First-principles data

Formula & Space group & Case & Theory & Result & experimental value \\
\hline
RaSr$_2$Se$_3$ & P-3m1 & - & r²SCAN+rVV10 & formation energy relative to the convex hull 21 meV per atom; E$_{coh}$ per atom 4.60 eV atom⁻¹; calculated density 5.31 g/cm3; SOC-corrected formation energy -2.321 eV atom⁻¹ & - \\
Ag$_2$MgF$_4$ & Cmmm & - & r2SCAN meta-GGA & electron effective mass along the b axis 0.49 mₑ; electron effective mass along the c axis 0.58 mₑ; m$_e$*[100] 0.61 mₑ & - \\
SbAs$_2$ & C2/m & - & r²SCAN+rVV10 & computed band gap E$_g$ 0.00 eV & - \\
CuTi$_4$S$_8$ & F-43m & - & r2SCAN meta-GGA & volume per atom 18.8 Å3/atom & - \\
Pt$_8$Si$_2$B & C2/m & - & r2SCAN meta-GGA & bulk modulus B$_0$ 227 GPa & - \\
CaAgSb & Pnma & at 300 K & r2SCAN meta-GGA & lattice thermal conductivity κ$_L$ in the a direction 0.62 W m-1 K-1; b-direction phonon thermal conductivity k$_{ph}$ 0.58 W m-1 K-1; lattice part of the thermal conductivity along c 0.61 W m-1 K-1 & thermal conductivity 0.59 W/(m K) (polycrystal, 98% dense, 300 K, less the electrons' part, laser flash with Dulong-Petit heat capacity) \\
La2SeSF2 & P4mm & - & r2SCAN meta-GGA & first moment of the normalized lanthanum partial phonon density of states 119 cm^-1; first moment of the normalized selenium partial phonon density of states 147 cm^-1; first moment of the normalized sulfur partial phonon density of states 207 cm^-1; first moment of the normalized fluorine partial phonon density of states 241 cm^-1 & - \\
MnTiTe4 & C2/m & - & r²SCAN+rVV10 & net spin moment 0.57 μ_B/atom & - \\
Y$_2$AuZn$_3$ & P4mm & - & r2SCAN meta-GGA & volume per atom 19.9 Å3/atom & - \\
barium silicide & P4$_3$32 & (111) in-plane biaxial strain of +2%, no out-of-plane cell relaxation & HISS & computed smallest direct gap 0.518 eV; strain energy 9.311 meV per atom; mean in-plane normal stress in the tension-positive convention 2.833 GPa & BaSi2 (Pnma): smallest direct gap 1.39 eV (film, 500 nm, 295 K, direct absorption edge from photocurrent spectrum) \\
LaAgIn$_3$ & I4mm & - & r2SCAN meta-GGA & computed band gap E$_g$ 0.00 eV & - \\
Ag2CdSiSe2S2 & Fmm2 & - & r²SCAN shifted to the HSE06 gap & computed E$_{onset}$ − E$_g$ 0.31 eV; direct absorption edge (α = 10 μm⁻¹) 3.19 eV; α$_{dir}$(589 nm) 2.3 per μm; photovoltaic efficiency limit of a 0.5 μm film from direct optical transitions 20.7 % & - \\